* TaGa2 (P6/mmm): DFT (PBEsol) lowest Γ-point phonon frequency excluding acoustic modes (imaginary reported as negative) 84.48 cm⁻¹, average linear thermal expansion coefficient at 300 K 12.39 ppm/K, linear thermal expansivity normal to the c-axis at 300 K 10.15 ppm/K, c-axis coefficient of thermal expansion (CTE) at 300 K 16.88 ppm/K, thermodynamic Grüneisen parameter γth at 300 K 2.131, constant-pressure heat capacity (Cp) at 300 K 74.52 J/(mol K)
* ScInGaN3 (P3m1): DFT (PBEsol) constant-pressure heat capacity (Cp) at 300 K 123.30 J/(mol K), entropy at 298.15 K 122.70 J/(mol K), directionally averaged long-wavelength refractive index 3.077
* hexagonal OsRuB2 (P-6m2, no. 187), element: Ru: PBEsol, harmonic, at constant volume PBEsol harmonic phonon heat capacity CV at 298 K 72.8 J/(mol K)
* trigonal PdRb2C2 (P-3m1, no. 164): PET-OMAD-S (machine-learned potential) entropy at 298.15 K 190.35 J/(mol K)
* Sc2TiB6 (R-3m): PET-OMAD-S (machine-learned potential) average linear thermal expansion coefficient at 300 K 5.636 ppm/K, thermodynamic Grüneisen parameter γth at 300 K 1.192, constant-pressure heat capacity (Cp) at 300 K 142.56 J/(mol K), entropy at 298.15 K 95.67 J/(mol K)
* smithsonite (zinc(II) carbonate) (ZnCO3) (R-3c, no. 167), at 5 GPa: DFT (PBEsol) lowest Γ-point phonon frequency excluding acoustic modes (imaginary reported as negative) 146.5 cm⁻¹, average linear thermal expansion coefficient at 300 K 8.579 ppm/K, thermodynamic Grüneisen parameter γth at 300 K 1.341, constant-pressure heat capacity (Cp) at 300 K 78.35 J/(mol K), entropy at 298.15 K 77.05 J/(mol K) [expt.: ZnCO3 (R-3c) at ambient pressure: heat capacity 79.7 J/(mol K) (298.15 K, evaluated table of thermochemical data), standard entropy 82.4 J/(mol K) (298.15 K); ZnCO3 (calcite type, R-3c) at ambient pressure: linear thermal expansion coefficient 9.07 10⁻⁶/K (in the basal plane, 298 K)]
* chalcopyrite GaP0.5As0.5: DFT (PBEsol) lowest Γ-point phonon frequency excluding acoustic modes (imaginary reported as negative) 82.58 cm⁻¹, average linear thermal expansion coefficient at 300 K 5.219 ppm/K, thermodynamic Grüneisen parameter γth at 300 K 0.681, constant-pressure heat capacity (Cp) at 300 K 45.24 J/(mol K), entropy at 298.15 K 59.54 J/(mol K) [expt.: GaP0.5As0.5 (alloy, F-43m): linear thermal expansion coefficient 5.91 10⁻⁶/K (lattice constant measurements)]
* rhombohedral NiCuTm2O6 (R3, no. 146): PBEsol, harmonic PBEsol first phonon gap edge ratio (upper/lower, 1 if gapless) 1.14, PBEsol zero-point energy 60.4 meV atom⁻¹, phonon entropy at 298 K calculated with the PBEsol functional 218 J/(mol K)
* face-centered cubic rhenium (Re): PET-OMAD-S (machine-learned potential) average linear thermal expansion coefficient at 300 K 8.155 ppm/K, thermodynamic Grüneisen parameter γth at 300 K 3.270, constant-pressure heat capacity (Cp) at 300 K 24.78 J/(mol K), entropy at 298.15 K 39.06 J/(mol K) [expt.: Re (P63/mmc): Grüneisen parameter 2.44, heat capacity 25.47 J/(mol K); Re (hcp, P63/mmc): standard entropy 37.2 J/(mol K) (298 K, marked uncertain); Re (hexagonal, P63/mmc): linear thermal expansion coefficient 6.6 10⁻⁶/K]
* cubic boron monoarsenide (BAs), at 12 GPa: DFT (PBE) average linear thermal expansion coefficient at 300 K 2.808 ppm/K, thermodynamic Grüneisen parameter γth at 300 K 0.716, constant-pressure heat capacity (Cp) at 300 K 32.96 J/(mol K), entropy at 298.15 K 30.04 J/(mol K) [expt.: BAs (F-43m) at ambient pressure: Grüneisen parameter 0.82 (295 K, from measured expansion), heat capacity 34.99 J/(mol K) (298 K), standard entropy 31.5 J/(mol K) (298 K); BAs (zinc blende, F-43m) at ambient pressure: linear thermal expansion coefficient 3.85 10⁻⁶/K (298 K, temperature-dependent X-ray diffraction)]
* orthorhombic LuLi4NaSi2O8 (Pbcm, no. 57): r2SCAN, quasi-harmonic to first order, at constant pressure, with the electrons' part, if any Cp(300 K) from r2SCAN 280 J/(mol K)
* akimotoite (magnesium metasilicate) (MgSiO3) (R-3, no. 148), at 12 GPa: PET-OMAD-S (machine-learned potential) lowest Γ-point phonon frequency excluding acoustic modes (imaginary reported as negative) 305.1 cm⁻¹, average linear thermal expansion coefficient at 300 K 4.863 ppm/K, thermodynamic Grüneisen parameter γth at 300 K 1.200, constant-pressure heat capacity (Cp) at 300 K 76.60 J/(mol K), entropy at 298.15 K 49.960 J/(mol K) [expt.: MgSiO3 (R-3) at ambient pressure: linear thermal expansion coefficient 8.13 10⁻⁶/K (298 to 876 K, X-ray cell volumes), heat capacity 77 J/(mol K) (300 K, smoothed fit to three published calorimetric data sets); MgSiO3 (akimotoite, R-3) at ambient pressure: standard entropy 54.013 J/(mol K) (298 K); MgSiO3 (orthorhombic) at ambient pressure: Grüneisen parameter 0.926 (298 K, from measured expansion, bulk modulus and heat capacity)]
* orthorhombic Ga7Zn4Ca3 (Immm, no. 71): PBEsol, quasi-harmonic to first order, at constant pressure, with the electrons' part, if any isobaric heat capacity Cp at 300 K (PBEsol) 351 J/(mol K)
* antiperovskite Ca3PN (Pnma, no. 62): a learned potential, harmonic, at constant volume, on a structure that the potential relaxed and DFT didn't harmonic heat capacity at 298 K by a learned potential 110.0 J/(mol K)
* Y4PS3 (Pm-3m): PET-OMAD-S (machine-learned potential) average linear thermal expansion coefficient at 300 K 11.64 ppm/K, thermodynamic Grüneisen parameter γth at 300 K 1.744, constant-pressure heat capacity (Cp) at 300 K 185.76 J/(mol K), entropy at 298.15 K 230.24 J/(mol K)
* rhombohedral Nb5Gd2Ca3N10 (R-3m, no. 166): PBEsol, quasi-harmonic to first order, at constant pressure, with the electrons' part, if any isobaric heat capacity Cp at 300 K (PBEsol) 406 J/(mol K)